1. Bi2 S8 Sn3 in C2/m: HSE06 calculated energy gap 0.5 eV
2. Ga1 La1 Zn1 in P6_3/mmc: r²SCAN calculated energy gap 0.0 eV
3. B1 Ga1 Mg1 O4 in Pnma: DD-r2SCANH with spin-orbit coupling calculated energy gap 7.1 eV
4. Al1 In3 P4 in P-43m: G0W0 with spin-orbit coupling calculated energy gap 2.1 eV; vs observed: Al1 In3 P4 (alloy, P63mc): band gap = 2.05 eV (nanostructure, 300 K, cathodoluminescence)
5. Na2 Np1 Sb1 Se4 in P2/m: HSE06 calculated energy gap 1.4 eV
6. Be1 Cd1 Se2 in Cm: r²SCAN calculated energy gap 2.0 eV
7. O2 Sr1 in Cmcm: HSE06 calculated energy gap 4.4 eV
8. Al3 Hf2 Mn4 in P-3m1, on the lattice of Ti2Mn4Al3: LDA calculated energy gap 0.0 eV
9. Cl6 Li2 Mg1 Zn1 in R3: HSE06 calculated energy gap 5.6 eV
10. Cr1 O3 Sc1 in Pnma: HSE06 calculated energy gap 4.3 eV
11. YAlO3 in R-3c: r²SCAN calculated energy gap 5.7 eV
12. C3 Ca6 N2 in Ibca: HSE06 calculated energy gap 1.2 eV
13. Au1 Na1 Rb1 Sb1 in Ama2: HSE06 calculated energy gap 1.3 eV
14. C4H4Cl2 in P-1: LDA calculated energy gap 2.6 eV
15. Nb1 O2 S4 Sn1 Ta1 in Cm: mTASK calculated energy gap 0.0 eV
16. Cu1 Ir3 Rh4 in C2/m: r²SCAN calculated energy gap 0.0 eV